{"compound": "Ba2ScAlS5", "space_group": "Cmc21", "method": "r2SCAN+rVV10", "heat capacity at 50 K and constant volume [J/(mol K)]": 54.9, "heat capacity at 100 K and constant volume [J/(mol K)]": 122.4, "heat capacity at 200 K and constant volume [J/(mol K)]": 183.6, "heat capacity at 298 K and constant volume [J/(mol K)]": 203.4, "heat capacity at 600 K and constant volume [J/(mol K)]": 218.7, "heat capacity at 1000 K and constant volume [J/(mol K)]": 222.3}
{"compound": "TaSe2", "space_group": "P-1", "measured": "TaSe2 (P63/mmc): Sommerfeld coefficient 4.5 mJ/(mol K²) (with the Fermi surface partly gapped by charge-density waves, from the heat capacity); TaSe2 (α): density 8.6 g/cm³", "method": "r2SCAN+rVV10", "energy above the convex hull [meV per atom]": 21, "cohesive energy per atom [eV/atom]": 5.50, "electronic DOS g(E_F) [per eV per atom]": 0.28, "unrenormalised electronic heat capacity coefficient [mJ/(mol K²)]": 1.98, "density [g/cm3]": 8.44, "spin-orbit-corrected formation energy per atom [eV/atom]": -0.915}